{"formula": "ErVB4", "sg": "Pbam, No. 55", "experiment": "volume 9.90 Å³/atom (293 K, diffraction)", "xc": "DFT (r2SCAN)", "average volume per atom [Å³ per atom]": 9.8}
{"formula": "Sr4AgAuN", "sg": "Cmcm, No. 63", "xc": "DFT (r2SCAN)", "reflectance dip wavelength [nm]": 490, "dip reflectance [%]": 28}
{"formula": "AlCO2N", "sg": "C2/c, No. 15", "xc": "DFT (r2SCAN)", "theoretical E_g [eV]": 2.16}
{"formula": "BaCa2Zn2Ge2", "sg": "R-3m", "xc": "DFT (r2SCAN)", "intraband plasma frequency [eV]": 2.94, "rms band velocity at the Fermi level [×10⁵ m/s]": 4.87, "ρ_0 × λ [×10⁻¹⁶ Ω m²]": 29.2, "plasma frequency along the direction where it is lowest [eV]": 1.12, "maximum plasma frequency [eV]": 3.52, "resistivity scaling figure of merit ρλ for the best axis [×10⁻¹⁶ Ω m²]": 20.7}
{"formula": "BaVOF4", "sg": "Fdd2, No. 43", "xc": "r2SCAN+U shifted to the HSE06 gap", "static index of refraction (electronic only)": 1.65, "clamped-ion dielectric permittivity ε(∞)": 2.71, "optical constant n at 589 nm": 1.66, "birefringence in the long-wavelength limit": 0.099, "birefringence at 589 nm": 0.107, "Abbe number (ν_d)": 54}
{"formula": "Hf2(AsO4)2(SO4)", "sg": "Cc, No. 9", "xc": "DFT (r2SCAN)", "electric field gradient V_zz at S [×10²¹ V/m²]": 1.07, "η_Q(S)": 0.81, "magnitude of the S quadrupole coupling constant [MHz]": 1.80, "max. NQR freq. (S) [MHz]": 0.996}
{"formula": "Ca6YSe8", "sg": "Fm-3m, No. 225", "case": "neutral selenium vacancy defect (VSe) (5-fold site), pure-element reservoirs, 30-atom supercell", "xc": "DFT (r2SCAN)", "defect formation energy [eV]": 0.79}
{"formula": "CaMgIn2", "sg": "Fm-3m, No. 225", "xc": "DFT (r2SCAN)", "intraband plasma frequency [eV]": 4.95, "rms band velocity at the Fermi level [×10⁵ m/s]": 8.55, "ρ_0 × λ [×10⁻¹⁶ Ω m²]": 18.9}
{"formula": "K2AgVSe4", "sg": "Fddd, No. 70", "xc": "r2SCAN + SOC", "hole-band spin splitting [meV]": 0.00, "valence-band spin-splitting coefficient α [eV Å]": 0.00, "spin splitting of the conduction band [meV]": 0.00, "linear spin-splitting coefficient of the conduction band [eV Å]": 0.00}
{"formula": "MgV4Rh5", "sg": "P4/mmm, No. 123", "xc": "DFT (r2SCAN)", "G [GPa]": 90.1, "Young's modulus [GPa]": 234, "ν": 0.30, "crystallographic density D_x [g/cm³]": 8.88, "K [GPa]": 197, "universal anisotropic index": 0.75}
{"formula": "CaFe2O4-type SrIn2O4", "experiment": "band gap 3.67 eV (orthorhombic, powder, diffuse reflectance)", "xc": "GW (G0W0@r2SCAN)", "theoretical E_g [eV]": 3.86}
{"formula": "Cr5B2", "sg": "Cmmm, No. 65", "xc": "DFT (r2SCAN)", "maximum atomic magnetic moment μ_max [Bohr magnetons]": 2.40, "net magnetization [T]": 0.00, "spin polarization ratio at the Fermi energy (absolute value) [%]": 6}
{"formula": "MgZn2S3", "sg": "Imm2", "case": "Li on Mg's site", "xc": "r2SCAN with HSE06 band edges", "remark": "further charges may be stable", "E_ZPL (electron capture, initial charge 0) [eV]": 3.08, "relaxation energy E_rel (electron capture, initial charge 0) [eV]": 0.57, "average phonon energy for electron capture in charge state 0 [meV]": 31, "lower bound on the electron–phonon coupling strength (Huang–Rhys S) for electron capture at defect charge 0": 18.4, "classical NMP barrier (e⁻ capture, initial charge state 0) [eV]": 2.77, "vertical emission energy for radiative electron capture by the 0 state [eV]": 2.51}
{"formula": "La2RhZn16", "sg": "R3m, No. 160", "xc": "DFT (r2SCAN)", "bulk modulus B [GPa]": 90}
{"formula": "Ca3Au9Ga2", "sg": "Pnnm", "xc": "DFT (r2SCAN)", "formation enthalpy [eV per atom]": -0.61}
{"formula": "Cs2K4Fe2O5", "sg": "C2/m", "xc": "r2SCAN+U", "formation energy relative to the convex hull [meV atom⁻¹]": 0.0, "crystallographic density D_x [g/cm³]": 3.70}
{"formula": "BaIrSiO6", "sg": "P312, No. 149", "xc": "r2SCAN+rVV10", "average volume per atom [Å³ per atom]": 13.7}
{"formula": "ZrNbFe2Co2", "sg": "Imm2, No. 44", "xc": "PET-OMat-S (machine-learned potential)", "bulk modulus B [GPa]": 150}
{"formula": "Ba3Sr2Si2N6", "sg": "C2/c, No. 15", "xc": "r2SCAN + SOC", "relaxation-time-normalized electrical conductivity of the undoped crystal along its most conductive axis at 900 K [×10¹⁸ per Ω m s]": 0.00035, "σ_3/τ (undoped, 900 K) [×10¹⁸ per Ω m s]": 0.00021}
{"formula": "Ti2SnS", "sg": "R3m, No. 160", "xc": "DFT (r2SCAN)", "intraband plasma frequency [eV]": 3.48, "rms band velocity at the Fermi level [×10⁵ m/s]": 3.86, "ρ_0 × λ [×10⁻¹⁶ Ω m²]": 17.2, "plasma frequency along the direction where it is lowest [eV]": 2.94, "maximum plasma frequency [eV]": 3.72, "resistivity scaling figure of merit ρλ for the best axis [×10⁻¹⁶ Ω m²]": 14.6}
{"formula": "VSe2/ML WS2 junction", "xc": "r2SCAN+rVV10", "unrelaxed W_sep [J m⁻²]": 0.296, "interlayer spacing at the contact [Å]": 3.41, "WF of the contact [eV]": 5.22, "sheet-induced vacuum level shift [eV]": -0.0769}
{"formula": "Y2Ru12Si7", "sg": "P-6, No. 174", "xc": "DFT (r2SCAN)", "Y 4d electron count per atom (filled states)": 2.0, "occupied Y 4d band centre relative to E_F [eV]": -2.51, "Ru 4d electron count per atom (filled states)": 7.4, "occupied Ru 4d band centre relative to E_F [eV]": -2.56, "Si 3p electron count per atom (filled states)": 2.7, "occupied Si 3p band centre relative to E_F [eV]": -3.90}
{"formula": "SrAg2SiS4", "sg": "I222, No. 23", "experiment": "SrAg2SiS4 (tetragonal Ag2BaGeS4 type, I-42m): band gap 2.08 eV (powder, diffuse reflectance)", "xc": "G0W0 with spin-orbit coupling", "theoretical E_g [eV]": 1.90}
{"formula": "Pd6PtAl", "sg": "P4/mmm, No. 123", "xc": "DFT (r2SCAN)", "Bader partial charge averaged over Pd sites [e]": -0.26, "Bader partial charge averaged over Pt sites [e]": -0.26, "Bader partial charge averaged over Al sites [e]": 1.79}